Calculations on BiFePtO6 (#163) with r²SCAN+U yield a shear modulus of 78.4 GPa, a Young's modulus of 199 GPa, a Poisson ratio of 0.27, a density of 8.75 g/cm³, a hydrostatic bulk modulus of 138 GPa and a universal anisotropy index of 0.67. Calculations on NbP3O9 (#9) with DFT-r2SCAN yield a shear modulus of 27.0 GPa, a Young's modulus of 67.3 GPa, a Poisson ratio of 0.25, a density of 3.10 g/cm³, a hydrostatic bulk modulus of 42.4 GPa and a universal anisotropy index of 1.0. Calculations on Mn4GaAlC2 (#187) with DFT-r2SCAN yield a shear modulus of 105 GPa, a Young's modulus of 260 GPa, a Poisson ratio of 0.24, a density of 6.26 g/cm³, a hydrostatic bulk modulus of 166 GPa and a universal anisotropy index of 0.05. With r²SCAN+rVV10, we obtain for Cs2RbSb2Br9 (#164) a shear modulus of 8.3 GPa, a Young's modulus of 21.2 GPa, a Poisson ratio of 0.28, a density of 4.29 g/cm³, a hydrostatic bulk modulus of 15.8 GPa and a universal anisotropy index of 0.06. Calculations on Hf2Nb2In (#139) with DFT-r2SCAN yield a shear modulus of 51.4 GPa, a Young's modulus of 136 GPa, a Poisson ratio of 0.32, a density of 10.8 g/cm³, a hydrostatic bulk modulus of 126 GPa and a universal anisotropy index of 0.33. With DFT-r2SCAN, we obtain for Ba4Pt3O9 (#1) a shear modulus of 41.2 GPa, a Young's modulus of 109 GPa, a Poisson ratio of 0.32, a density of 8.33 g/cm³, a hydrostatic bulk modulus of 99.7 GPa and a universal anisotropy index of 0.27. Calculations on Hf4SnC3 (#194) with DFT-PBEsol yield a shear modulus of 133 GPa and a Young's modulus of 322 GPa. With DFT-r2SCAN, we obtain for scandium trialuminide (#194) a shear modulus of 74.0 GPa, a Young's modulus of 175 GPa, a Poisson ratio of 0.18, a density of 3.06 g/cm³, a hydrostatic bulk modulus of 92.2 GPa and a universal anisotropy index of 0.05. Experiment gives ScAl3 (L1_2, Pm-3m) a bulk modulus of 99 GPa (298 K). Experiment gives ScAl3 (Pm-3m) a shear modulus of 68 GPa, a Young's modulus of 166 GPa (295 K), a Poisson's ratio of 0.201 and a density of 3.032 g/cm³ (X-ray density). With DFT-r2SCAN, we obtain for Co6Be7Al3 (P4/mmm) a shear modulus of 134 GPa and a Young's modulus of 324 GPa. With DFT-r2SCAN, we obtain for Sc4RhGa12 (#229) a shear modulus of 54.0 GPa, a Young's modulus of 137 GPa, a Poisson ratio of 0.26, a density of 6.47 g/cm³, a hydrostatic bulk modulus of 96.6 GPa and a universal anisotropy index of 0.02. With r²SCAN+rVV10, we obtain for Hg4CdSe5 (#119) a shear modulus of 13 GPa and a Young's modulus of 35 GPa. Calculations on YAg3S3 (R-3) with DFT-r2SCAN yield a shear modulus of 10.1 GPa, a Young's modulus of 28.9 GPa, a Poisson ratio of 0.43, a density of 5.62 g/cm³, a hydrostatic bulk modulus of 69.8 GPa and a universal anisotropy index of 9.1. Calculations on Sr3ScTi2O9 (P-3m1) with DFT-r2SCAN yield a shear modulus of 98.0 GPa, a Young's modulus of 245 GPa, a Poisson ratio of 0.25, a density of 4.83 g/cm³, a hydrostatic bulk modulus of 163 GPa and a universal anisotropy index of 0.07. With DFT-r2SCAN, we obtain for Ag3In2AlO6 (#12) a shear modulus of 41 GPa and a Young's modulus of 112 GPa. With DFT-r2SCAN, we obtain for TiPd3Al2 (#123) a shear modulus of 54.8 GPa, a Young's modulus of 148 GPa, a Poisson ratio of 0.35, a density of 7.94 g/cm³, a hydrostatic bulk modulus of 166 GPa and a universal anisotropy index of 1.7. With DFT-r2SCAN, we obtain for MgZrNiPt (F-43m) a shear modulus of 48.4 GPa, a Young's modulus of 131 GPa, a Poisson ratio of 0.35, a density of 9.45 g/cm³, a hydrostatic bulk modulus of 146 GPa and a universal anisotropy index of 1.2. Calculations on NbFeAs (F-43m) with DFT-r2SCAN yield a shear modulus of 105 GPa, a Young's modulus of 269 GPa, a Poisson ratio of 0.28, a density of 8.18 g/cm³, a hydrostatic bulk modulus of 202 GPa and a universal anisotropy index of 0.02. Calculations on C7H8N2O4S (#2) with r²SCAN+rVV10 yield a shear modulus of 6.1 GPa, a Young's modulus of 16.1 GPa, a Poisson ratio of 0.32, a density of 1.72 g/cm³, a hydrostatic bulk modulus of 13.7 GPa and a universal anisotropy index of 4.4. Calculations on Y12Bi3PdSe8 (#12) with r²SCAN+rVV10 yield a shear modulus of 44 GPa and a Young's modulus of 110 GPa. With DFT-r2SCAN, we obtain for NiCu2Au2 (#12) a shear modulus of 37.8 GPa, a Young's modulus of 106 GPa, a Poisson ratio of 0.40, a density of 14 g/cm³, a hydrostatic bulk modulus of 169 GPa and a universal anisotropy index of 2.4. With DFT-r2SCAN, we obtain for BaAg4F12 (#229) a shear modulus of 27.2 GPa, a Young's modulus of 73.1 GPa, a Poisson ratio of 0.35, a density of 4.47 g/cm³, a hydrostatic bulk modulus of 79.1 GPa and a universal anisotropy index of 1.4. Calculations on GdZn (#221) with DFT-r2SCAN yield a shear modulus of 32.3 GPa, a Young's modulus of 82.4 GPa, a Poisson ratio of 0.28, a density of 8.03 g/cm³, a hydrostatic bulk modulus of 61.6 GPa and a universal anisotropy index of 0.75. In experiments on it, the density is 7.923 g/cm³ (CsCl type, powder, 302 K, X-ray diffraction). Calculations on SrCd2O3 (#71) with DFT-r2SCAN yield a shear modulus of 54 GPa and a Young's modulus of 141 GPa. With DFT-r2SCAN, we obtain for Sr2Ga2S5 (#61) a shear modulus of 25 GPa and a Young's modulus of 63 GPa. With r²SCAN+D4, we obtain for TiMo6S14Cl12 (#166) a shear modulus of 10 GPa and a Young's modulus of 26 GPa. With DFT-r2SCAN, we obtain for potassium tetrachromate (#7) a shear modulus of 8.4 GPa, a Young's modulus of 21.5 GPa, a Poisson ratio of 0.28, a density of 2.72 g/cm³, a hydrostatic bulk modulus of 16.0 GPa and a universal anisotropy index of 1.2. In the lab, it shows a density of 2.66 g/cm³ (X-ray density, X-ray diffraction). Calculations on Cs3FeI3Br2F (#1) with r²SCAN+U yield a shear modulus of 2 GPa and a Young's modulus of 5 GPa. With DFT-r2SCAN, we obtain for K7(P6O18)(NO3)·H2O (#1) a shear modulus of 14.4 GPa, a Young's modulus of 37.0 GPa, a Poisson ratio of 0.28, a density of 2.47 g/cm³, a hydrostatic bulk modulus of 28.0 GPa and a universal anisotropy index of 0.34. With DFT-r2SCAN, we obtain for VCoIrAl (F-43m) a shear modulus of 104 GPa, a Young's modulus of 271 GPa, a Poisson ratio of 0.30, a density of 10.6 g/cm³, a hydrostatic bulk modulus of 227 GPa and a universal anisotropy index of 1.1. Calculations on Zn2SnGeP4 (#82) with DFT-r2SCAN yield a shear modulus of 49 GPa and a Young's modulus of 121 GPa. Calculations on ZrIrGa (#189) with DFT-r2SCAN yield a shear modulus of 62.2 GPa, a Young's modulus of 167 GPa, a Poisson ratio of 0.34, a density of 11.4 g/cm³, a hydrostatic bulk modulus of 175 GPa and a universal anisotropy index of 1.6. With DFT-PBEsol, we obtain for Sc2Ni3Ga (#194) a shear modulus of 66 GPa and a Young's modulus of 172 GPa.